Calculated properties

## BeZnS2 (P3m1), +2% uniaxial strain along [0001]
PBEsol results
hole mass (harmonic mean over directions): 0.533 m_e
energy relative to the unstrained cell: 3.338 meV/atom
uniaxial stress, positive in tension: 3.337 GPa

## trigonal Ge2Sc2O5 (P-3m1)
r2SCAN+rVV10 results
remark: doubtful
hole mass (harmonic mean over directions): 1.103 m_e

## ZnTe (F-43m)
PBEsol results
hole mass (harmonic mean over directions): 0.182 m_e
shear modulus (Hill average): 24.17 GPa
Young's modulus (Hill average): 62.56 GPa
elastic constant C11: 71.49 GPa
elastic constant C12: 40.13 GPa
measured: hole mass 0.65 m_e (zincblende), shear modulus 23 GPa (polycrystal, 298 K), Young's modulus 61.1 GPa, C11 71.3 GPa (cubic), C12 40.9 GPa (cubic)

## Cd4S2SeTe (Cm)
PBEsol results
hole mass (harmonic mean over directions): 0.196 m_e

## Hf2GeO6 (P-3m1)
PBEsol results
hole mass (harmonic mean over directions): 0.951 m_e

## monoclinic Pb3ZrTi2O9 (Cm)
PBEsol results
hole mass (harmonic mean over directions): 0.526 m_e

## hexagonal AgAlO2 (P63/mmc)
LDA results
hole mass (harmonic mean over directions): 3.446 m_e

## rhombohedral ordered Ga0.5Al0.5N (R3m), at a pressure of 1.5 GPa
PBEsol results
hole mass (harmonic mean over directions): 0.513 m_e

## tetragonal ZnSiP2 (I-42d), at the lattice parameters of ZnGeP2
PBE results
hole mass (harmonic mean over directions): 0.259 m_e
shear modulus (Hill average): 50.89 GPa
Young's modulus (Hill average): 120.7 GPa
elastic constant C11: 112.4 GPa
elastic constant C12: 38.60 GPa
measured: unstrained ZnSiP2 (I-42d): hole mass 0.4 m_e

## rock-salt BaS (Fm-3m)
rev-vdW-DF2 results
hole mass (harmonic mean over directions): 0.581 m_e

## Sc3AlN4 (I4/mmm), +1% biaxial strain in the (001) plane
LAK results
hole mass (harmonic mean over directions): 0.381 m_e

## double perovskite Cs2NaYBr6
TASK results
remark: doubtful
hole mass (harmonic mean over directions): 1.605 m_e

## Al2YLuO6 (P3m1)
PBEsol results
hole mass (harmonic mean over directions): 1.245 m_e

## rhombohedral ordered AlP0.2As0.2Sb0.6 (R3m)
PBE+D3(BJ) results
hole mass (harmonic mean over directions): 0.217 m_e

## wurtzite CdSe, at a pressure of 1 GPa
GLLB-SC results
hole mass (harmonic mean over directions): 0.263 m_e
measured: CdSe (P63mc) at ambient pressure: hole mass 0.6 m_e

## rock-salt SrS (Fm-3m), ε_[001] = -1%, uniaxial
PBE results
hole mass (harmonic mean over directions): 0.519 m_e
energy relative to the unstrained cell: 0.931 meV/atom
uniaxial stress, positive in tension: -1.097 GPa

## trigonal ZrSiC2 (P3m1), ε_[11-20] = +1.2%, uniaxial
PBEsol results
remark: doubtful
hole mass (harmonic mean over directions): 0.278 m_e

## tetragonal LaLuAl2O6 (P4/nbm), at the lattice parameters of LaBiAl2O6
PBEsol results
hole mass (harmonic mean over directions): 1.163 m_e

## AlAs
r2SCAN results
hole mass (harmonic mean over directions): 0.267 m_e

## NaSbF6 (Fm-3m), at 6 GPa
LDA results
remark: doubtful
hole mass (harmonic mean over directions): 3.305 m_e

## tetragonal InAl2P2As (I-4m2)
PBE results
hole mass (harmonic mean over directions): 0.250 m_e

## tetragonal GaB2P3 (I-4m2)
PW91 results
hole mass (harmonic mean over directions): 0.263 m_e

## NaCl-type SrTe, ε_biax = -1.2% in the (110) plane
LDA results
hole mass (harmonic mean over directions): 0.301 m_e
energy relative to the unstrained cell: 2.490 meV/atom
mean in-plane stress, positive in tension: -0.975 GPa

## orthorhombic ordered Mo0.25W0.75S2 (Imm2), ε_biax = -2% in the (010) plane
LDA results
hole mass (harmonic mean over directions): 0.708 m_e
energy relative to the unstrained cell: 14.01 meV/atom
mean in-plane stress, positive in tension: -6.896 GPa

## HfGeO4 (Pmn21)
PBEsol results
hole mass (harmonic mean over directions): 1.726 m_e

## orthorhombic ordered Ge0.5Si0.5O2 (Cmmm), ε_[100] = +0.8%, uniaxial
PBE results
hole mass (harmonic mean over directions): 1.294 m_e

## Lu2CdSe4 (Fd-3m), +1.5% biaxial strain in the (110) plane, other dimensions held
PBEsol results
hole mass (harmonic mean over directions): 0.273 m_e
energy relative to the unstrained cell: 4.747 meV/atom
mean in-plane stress, positive in tension: 1.949 GPa

## rhombohedral ordered In0.5Sc0.5N (R3m)
PBE results
hole mass (harmonic mean over directions): 0.929 m_e

## wurtzite Si0.5Ge0.5, ε_biax = -1.6% in the (0001) plane
GLLB-SC results
hole mass (harmonic mean over directions): 0.202 m_e

## cubic BAs (F-43m), ε_biax = +1.6% in the (111) plane
PBEsol results
hole mass (harmonic mean over directions): 0.230 m_e
shear modulus (Hill average): 123.6 GPa
Young's modulus (Hill average): 278.8 GPa
energy relative to the unstrained cell: 7.659 meV/atom
mean in-plane stress, positive in tension: 5.532 GPa
measured: unstrained BAs (cubic, F-43m): Young's modulus 388 GPa (single crystal); unstrained BAs (zincblende, F-43m): shear modulus 128 GPa (single crystal, averaged)

## 3C-SiC, ε_[110] = -2.4%, uniaxial
PBEsol results
hole mass (harmonic mean over directions): 0.505 m_e
shear modulus (Hill average): 189.7 GPa
Young's modulus (Hill average): 449.1 GPa
energy relative to the unstrained cell: 9.089 meV/atom
uniaxial stress, positive in tension: -11.70 GPa
measured: unstrained SiC (3C, F-43m): hole mass 0.45 m_e; unstrained SiC (zinc blende (3C, beta), F-43m): shear modulus 192 GPa (quoted earlier experiment); unstrained SiC (β, cubic, F-43m): Young's modulus 430 GPa

## trigonal WMo2S6 (P3m1), ε_[11-20] = -1%, uniaxial
GFN1-xTB (tight binding) results
remark: doubtful: it relaxed to a cell whose proportions differ from the given one's by over 8%
hole mass (harmonic mean over directions): 0.787 m_e
energy relative to the unstrained cell: 0.868 meV/atom
uniaxial stress, positive in tension: -1.637 GPa